crystal	symmetry	theory	logarithmic volume derivative of the magnetic moment	bulk modulus of elasticity [GPa]	experiment
SrTi2Sb2O	P4/mmm	r²SCAN	1.49	68.1	-
Fe2CoAl	F-43m	r²SCAN	0.89	165	-
ZrMn2SiC	Cmcm	r²SCAN	2.59	159	-
NiSbSe	Pmn21	r²SCAN	9.07	93.1	-
Ti2FeNiPt2Al2	P-4m2	r²SCAN	1.62	186	-
MnPt5	Cmmm	r²SCAN	0.55	239	-
PbRhTeO6	P-31c	r²SCAN	1.63	82.6	-
Mn2CuGa4	I4/mmm	r²SCAN	0.86	91.6	-
SrFeCoGe2	I-4m2	r²SCAN	0.69	64.6	-
Gd2TiO5	P21/c	r²SCAN	0.02	103	-
CoCu	P3m1	r²SCAN	0.45	184	-
Sc3CoPd2	P4/mmm	r²SCAN	1.33	113	-
V5CrRu2	I4/mmm	r²SCAN	10.3	214	-
CrTaO4	I41md	r2SCAN+U	0.23	232	CrTaO4 (alloy, P42/mnm): bulk modulus 181 GPa
YFe2GeC	Cmcm	r²SCAN	1.24	135	-
Fe3Si4	C2/m	r²SCAN	1.42	141	-